{"formula": "Ta3B2", "sg": "P4/mbm", "case": "pH: 7", "xc": "a Pourbaix diagram (r2SCAN, with tabulated energies of ions and oxides)", "driving force to decompose in water at pH 7 and 1.23 V [eV per atom]": 7.89, "share of its atoms other than O and H that dissolve or leave as gas at pH 7 and 1.23 V [%]": 40, "volume of the solids with oxygen that it turns into at pH 7 and 1.23 V, over its own": 2.0}
{"formula": "Ni7Fe", "sg": "Fm-3m, cubic", "case": "pH: 7", "xc": "a Pourbaix diagram (r2SCAN, with tabulated energies of ions and oxides)", "driving force to decompose in water at pH 7 and 1.23 V [eV per atom]": 2.58, "share of its atoms other than O and H that dissolve or leave as gas at pH 7 and 1.23 V [%]": 81, "volume of the solids with oxygen that it turns into at pH 7 and 1.23 V, over its own": 0.4}
{"formula": "GaPtHf", "sg": "P-62c, hexagonal", "case": "pH: 7", "xc": "a Pourbaix diagram (r2SCAN, with tabulated energies of ions and oxides)", "driving force to decompose in water at pH 7 and 1.23 V [eV per atom]": 4.75, "share of its atoms other than O and H that dissolve or leave as gas at pH 7 and 1.23 V [%]": 0.00, "volume of the solids with oxygen that it turns into at pH 7 and 1.23 V, over its own": 1.8}